Computed values

We ran r²SCAN on ordered CaGa1.5Al2.5 [No. 115] and found that its second-order elastic constant C11 is 86.7 GPa, its second-order elastic constant C12 is 52.9 GPa, its second-order elastic constant C13 is 35.6 GPa, its second-order elastic constant C33 is 144 GPa, its second-order elastic constant C44 is 26.4 GPa and its second-order elastic constant C66 is 28.4 GPa. We ran r2SCAN with HSE06 band edges on a magnesium dopant on a gallium site in ZnGaAlO4 (zinc gallium aluminum oxide) [No. 74] (remark: further charges may be stable) and found that its charge-state transition level (0/−) referenced to the VBM is 1.14 eV and its charge-state transition level (0/−) under the CBM is 3.96 eV. When α-Li2O (+1.5% uniaxial strain along [001]) is calculated with PBEsol, the volume is 8.1 Å^3/atom. Measurements on unstrained Li2O (Fm-3m) find a volume of 8.23 Å³/atom (diffraction). When MgCrO3 (magnesium chromium oxide) [No. 2] is calculated with r2SCAN+U, the second-order elastic constant C24 is 31.1 GPa, the second-order elastic constant C25 is -7.1 GPa, the second-order elastic constant C26 is 3.5 GPa, the second-order elastic constant C34 is 8.7 GPa, the second-order elastic constant C35 is 1.4 GPa and the second-order elastic constant C36 is -1.4 GPa. When F on S's site in 1T-PtS2 [P-3m1] (in the growth that favours it most) is calculated with r2SCAN+rVV10 with HSE06 band edges, the E_form at the VBM (q = +1) is 0.69 eV, the E_form at the VBM (q = 0) is 1.15 eV and the E_form at the VBM (q = -1) is 2.00 eV. We ran PBEsol on intermetallic NaSrCdBi [No. 216] and found that its lowest zone-center optical phonon frequency (negative if imaginary) is 50.72 cm-1. We ran r²SCAN on Ba2CaAl [Imm2] and found that its product of resistivity and electron mean free path along the least favourable axis is 80.7 ×10⁻¹⁶ Ω m² and its degree of transport spin polarisation is 0.0 %. We ran r²SCAN on Ca6Al2Sn [Immm] and found that its formation energy relative to the convex hull is 67 meV atom⁻¹, its cohesive energy per atom is 2.88 eV per atom, its D_calc is 2.38 g cm⁻³ and its SOC-corrected formation energy is -0.330 eV per atom.